[r²SCAN+U] triclinic ScMnCdHoO6 (P-1): mass per unit volume = 7.03 g/cm³, formation energy ΔE_cp relative to the most competing phases = 21 meV atom⁻¹
[r2SCAN] trigonal Zn4CdMg3Te8 (P3m1): conduction-band effective mass = 0.14 m_0
[PET-OMat-S (machine-learned potential)] tetragonal Pt2Nb2Ca (I4/mmm): K_0 = 100 GPa
[r²SCAN+rVV10] triclinic Bi5SrO9 (P1): linear pressure coefficient of E_g = -60.4 meV/GPa, calculated dE_g/d ln V = 3.17 eV, calculated dE_g^dir/d ln V = 2.73 eV, logarithmic volume derivative of the magnetic moment = 0.02, bulk modulus B = 52.5 GPa
[r2SCAN] rhombohedral AlFe3Zr2 (R-3m): formation energy = -0.29 eV atom⁻¹
[r2SCAN] orthorhombic Zn8Ir2Rh (Immm): width of the photon-energy range with hyperbolic dispersion = 0.00 eV, average interband ε₂ between 800 and 2500 nm = 30
[r²SCAN+rVV10] Sn(100)/M′-fergusonite-type YTaO4(−111): interfacial separation = 2.54 angstrom
[r2SCAN] monoclinic Ni5Pr2B4 (C2/m): C46 = -12.3 GPa
[r²SCAN+rVV10] monoclinic Al4P6S18 (C2), at T = 600 K: cubic anharmonic force as a percentage of the harmonic force at classical thermal displacements = 20, Γ_4ph as a percentage of Γ_total for heat-carrying phonons = 7, percent of lattice heat conduction due to interband phonon tunneling = 12
[r²SCAN + spin-orbit coupling] orthorhombic PaCa2N3 (Immm): VB spin splitting = 0.00 meV, valence-band spin-splitting strength α_v = 0.00 eV Å, spin-splitting energy ΔE (CB) = 0.00 meV, linear spin-splitting coefficient of the conduction band = 0.00 eV Å
[r2SCAN] monoclinic Mo4Cu2O13 (P2/c): mass per unit volume = 4.33 g/cm³, formation energy ΔE_cp relative to the most competing phases = 30 meV atom⁻¹, atomization energy per atom = 5.34 eV atom⁻¹
[r²SCAN+rVV10+SOC] OsC4O4 (Ibam): cell volume per atom = 15.1 Å3/atom; vs experiment: OsC4O4 (P21/c): volume = 15.84 Å³/atom (diffraction)
[r²SCAN + spin-orbit coupling] VFe2Rh5 (Pbam): spin magnetisation = 0.96 T
[r2SCAN] orthorhombic NbLi2O3 (Immm): absolute value of eQV_zz/h at the niobium nucleus = 22.2 MHz, highest pure quadrupole resonance frequency of niobium = 3.55 MHz
[r2SCAN] hexagonal Sn2In3PtCa3 (P-62m): principal component of the electric field gradient at the calcium site = 0.81 ×10²¹ V/m², η of the EFG at Ca = 0.31, absolute value of eQV_zz/h at the calcium nucleus = 0.796 MHz, highest pure quadrupole resonance frequency of calcium = 0.169 MHz, principal component of the electric field gradient at the indium site = -9.90 ×10²¹ V/m², η of the EFG at In = 0.21
[r2SCAN] tetragonal GaPt5Zr (P4/mmm): reflectivity for light of wavelength 450 nm = 65 %, reflectivity for light of wavelength 550 nm = 62 %, reflectivity for light of wavelength 633 nm = 59 %, reflectivity for light of wavelength 650 nm = 58 %